Simulation summary

Crystal & Symmetry & Case & Functional & Remark & Room-temperature resistivity [micro-ohm cm] & expt. \\
\hline
Mo2WNb & Fm-3m, #225 & - & PBEsol & - & 5 & - \\
molybdenum & - & applied [110]–[001] shear of +0.75% & r²SCAN & - & 5 & unstrained Mo (Im-3m): resistivity = 5.2 μΩ cm (293 K) \\
CaF2-type nickel disilicide & - & pressurized to 2 GPa & PBEsol & - & 11 & NiSi2 (Fm-3m) at ambient pressure: resistivity = 50 μΩ cm \\
rock-salt scandium monosulphide & - & - & PBEsol & doubtful & 28 & resistivity = 20 μΩ cm (300 K) \\
B2 ruthenium monoaluminide & Pm-3m, #221 & - & PBEsol & - & 7 & resistivity = 14.3 μΩ cm (polycrystal, 300 K, van der Pauw) \\
beta-lithium aluminide & Fd-3m, #227 & +3% strain applied along the [111] axis & r²SCAN & - & 32 & unstrained LiAl (Fd-3m): resistivity = 21 μΩ cm (295 K) \\
NbVCO & P3m1, #156 & - & r²SCAN & - & 27 & - \\
titanium monoaluminide & P-6m2, #187 & - & PBEsol & - & 49 & TiAl (P4/mmm): resistivity = 31 μΩ cm (295 K) \\
TiRu2Ga & P4/mmm & - & PBEsol & - & 13 & - \\
titanium(III) nitride & - & - & r²SCAN & - & 17 & resistivity = 25 μΩ cm (face-centred cubic, 298 K) \\
AuGa2 & Fm-3m & at 5 GPa & PBEsol & - & 8 & AuGa2 (Fm-3m) at ambient pressure: resistivity = 12.9 μΩ cm (293 K, quoted from Jan and Pearson) \\
1T-palladium ditelluride & - & pressurized to 2 GPa & PBEsol & - & 15 & PdTe2 (CdI2 type, P-3m1) at ambient pressure: resistivity = 60 μΩ cm (ceramic, 300 K, electrical resistivity) \\
L12 Pb3La & Pm-3m, #221 & - & r²SCAN & - & 24 & - \\
In3Pd2 & P-3m1, #164 & - & PBEsol & - & 9 & - \\
Ga3Pt2 & P-3m1, #164 & +1.5% isotropic strain within the (0001) plane & PBEsol & - & 17 & - \\
AlB2-type tantalum diboride & - & pressurized to 2 GPa & r²SCAN & - & 11 & TaB2 (P6/mmm) at ambient pressure: resistivity = 33 μΩ cm (298 K) \\